DFT results

Task: estimate the r2SCAN+rVV10 with HSE06 band edges result for H in an interstitial position (Hᵢ) in As₂Se₃ in Pnma (in the growth that favours it most) (remark: The perfect crystal gains by a distortion that a defect or a carrier set off in another calculation, so it is probably unstable at 0 K, and these numbers are for the undistorted form).
Answer: ΔE_f(q = +1) with the Fermi energy at the VBM 0.38 eV and ΔE_f(q = -1) with the Fermi energy at the VBM 2.13 eV

Q: What does HISS give for W3Fe in R-3m?
A: The magnetization M is 0.00 Bohr magnetons per atom.

Q: What does r2SCAN give for Rb₂Nb(IO₃)₆ in R3̄?
A: The spin splitting between the valence band edges is 2.90 eV and the opposite-spin conduction band edge above the CBM is 0.21 eV.

Task: estimate the r2SCAN+rVV10 result for C6H8N4O4 in Cc.
Answer: electron effective mass 9.90 m₀

Q: What does r2SCAN give for a Si–Si defect pair (Si_C–Si_C) in 4H-SiC?
A: The binding energy E_b for Si_C⁺¹ + Si_C⁺¹ ⇌ (Si_C–Si_C)⁺² (isolated defects minus complex) is 1.12 eV, the binding energy E_b for Si_C⁰ + Si_C⁺¹ ⇌ (Si_C–Si_C)⁺¹ (isolated defects minus complex) is 0.82 eV and the binding energy E_b for Si_C⁰ + Si_C⁰ ⇌ (Si_C–Si_C)⁰ (isolated defects minus complex) is 0.09 eV.

Q: What does HSE06 with spin–orbit coupling give for n-type conduction in Ba₃MgNb₂O₉ in P3̄m1?
A: The 900 K Seebeck coefficient when doped to 1e+18 carriers per cubic centimeter is -757 μV K⁻¹, the 900 K Seebeck coefficient when doped to 1e+19 carriers per cubic centimeter is -559 μV K⁻¹, the 900 K Seebeck coefficient when doped to 1e+20 carriers per cubic centimeter is -365 μV K⁻¹ and the 900 K Seebeck coefficient when doped to 1e+21 carriers per cubic centimeter is -184 μV K⁻¹.

Q: What does r2SCAN+rVV10 give for Im3̄m tungsten (110) deposited on Fd3̄m germanium (110)?
A: The closest atomic contact across the interface is 2.47 Å and the interfacial dipole energy is 0.188 eV.

Task: estimate the BLYP result for rock-salt RbH in Fm-3m.
Answer: calculated smallest valence-to-conduction band separation at the same k-point 3.06 eV
Experiment gives it an optical gap of 4.91 eV (at an unstated temperature, by optical transmission).

Q: What does r2SCAN with HSE06 band edges give for O at the Sb position (O_Sb) in Ti₂Pd₂AlSb in I4̄2d (remark: further charges may be stable)?
A: The transition level ε(0/-1) measured from the VBM is 0.34 eV, the transition level ε(0/-1) measured down from the CBM is 0.53 eV, the transition level ε(-1/-2) measured from the VBM is 0.63 eV and the transition level ε(-1/-2) measured down from the CBM is 0.23 eV.

Q: What does Boltzmann equation in the hybrid HSE06 give for Mg₃NiO₄ in Pm3̄m (temperature: 300, grain: 20) (remark: without scattering by spins)?
A: The orientationally averaged κ_ph at room temperature from the BTE with HSE06 force constants is 38.85 W/m·K, the lattice contribution to the thermal conductivity at room temperature, minimized over direction (Boltzmann equation, HSE06 hybrid functional) is 38.85 W/m·K, the lattice thermal conductivity anisotropy ratio κ_max/κ_min at room temperature (BTE, HSE06) is 1.00 and the κ_l,avg (HSE06, T = 300 K, grain size 20 nm) is 10.0 W/m·K.

Q: What does r2SCAN with spin–orbit coupling give for n-type conduction in AgCuZnSnTe₄ in I4̄ (remark: The undoped crystal's own electrons and holes change the coefficient by 10 μV/K or more up to 10¹⁹ per cm³ at 300 K, up to 10²⁰ at 600 K and up to 10²⁰ at 900 K, and the second set's often at heavier doping and lower temperature too. Those values hang on the overlap, and on giving electrons and holes the same relaxation time. r2SCAN can close a real gap. HSE06 gives these bands a gap of 0.24 eV)?
A: The 900 K Seebeck coefficient when doped to 1e+18 carriers per cubic centimeter is -22 μV K⁻¹, the 900 K Seebeck coefficient when doped to 1e+19 carriers per cubic centimeter is -27 μV K⁻¹, the 900 K Seebeck coefficient when doped to 1e+20 carriers per cubic centimeter is -71 μV K⁻¹ and the 900 K Seebeck coefficient when doped to 1e+21 carriers per cubic centimeter is -69 μV K⁻¹.

Task: estimate the r2SCAN result for DyRe2 in P63/mmc.
Answer: ε_2^inter(3 eV) 18 and ε_2^inter(5 eV) 11

Task: estimate the r2SCAN result for Pd₃Be in Cmcm.
Answer: ε_2^inter(0.5 eV) 41, ε_2^inter(0.75 eV) 43, ε_2^inter(1 eV) 37, ε_2^inter(1.25 eV) 33, ε_2^inter(1.5 eV) 28 and ε_2^inter(2 eV) 20

Q: What does r2SCAN+U give for FeHfF₆ in Immm?
A: The AFM–PM transition temperature T_N is 1.8 K, the mean-field critical temperature is 3.8 K, the Weiss temperature θ_W is -4.0 K and the magnon bandwidth is 0.53 meV.

Task: estimate the r2SCAN+rVV10 result for P6₃/mmc Mo₂GaC (0001) deposited on Pnma molybdenum trioxide (100).
Answer: closest atomic contact across the interface 1.91 Å and interfacial dipole energy -1.82 eV

Q: What does r2SCAN+U give for Mn₂FeMoO₆ in P1?
A: The distance to the convex hull is 68 meV per atom and the density is 5.38 g/cm^3.

Task: estimate the r2SCAN+U result for RbCrPuO₆ in P2₁.
Answer: magnitude of the Pu spin magnetic moment with spin-orbit coupling 2.27 Bohr magnetons

Q: What does r2SCAN give for Y₅Sc₅Sn₆ in Amm2?
A: The DOS at E_F with SOC is 0.52 per eV per atom.

Task: estimate the r2SCAN+rVV10 result for KAsHf₂O₆ in Amm2 (remark: doubtful).
Answer: hole conductivity effective mass (directional harmonic mean) 1.877 m₀

Task: estimate the r2SCAN+rVV10 result for TlHoGeCl₆ in P312.
Answer: electron effective mass 1.60 m₀

Task: estimate the r2SCAN-L result for BaSiSe₃ in C2/m.
Answer: calculated energy gap 2.35 eV

Task: estimate the PET-OMat-S (machine-learned potential) result for ordered Hg₀.₄Cd₀.₆S₀.₈Se₀.₂ in R3m (+3% biaxial strain in the (0001) plane).
Answer: strain energy 12.98 meV per atom and direction-averaged in-plane stress σ_ip (positive for tension) 2.464 GPa

Task: estimate the r2SCAN result for CaMg₄Cu₂ in Cmmm.
Answer: volume-normalised absorption cross-section of a small spherical particle in water over 400–700 nm 20 μm²/μm³ and volume-normalised absorption cross-section of a small spherical particle in water over 700–1350 nm 1.7 μm²/μm³

Q: What does r2SCAN give for Mg₃Ni₂In₄ in C2/m?
A: The Bader volume averaged over Mg sites is 7.9 Å^3, the Bader volume averaged over Ni sites is 18.8 Å^3 and the Bader volume averaged over In sites is 29.7 Å^3.